First-principles data

formula & system & measured & method & density of electronic states g(E) within roughly 0.2 eV on either side of the Fermi level [states/eV per atom] & mean magnitude of the group velocity on the Fermi surface [10⁵ m/s] & spin polarization around the Fermi energy [%] & largest single-site spin moment (m$_{max}$) [μ_B] & E(ε) − E(0) [meV per atom] & ⟨σ$_∥$⟩ (tension positive) [GPa] \\
\hline
CuAu-type NiPt & biaxially strained by +2.4% in the (100) plane, cell otherwise fixed & unstrained Ni0.5Pt0.5 (alloy, Fm-3m): ordered moment 0.28 μB (for Ni, magnetic diffuse neutron scattering) & r2SCAN & 1.043 & 3.944 & -64.80 & 0.987 & 22.97 & 10.95 \\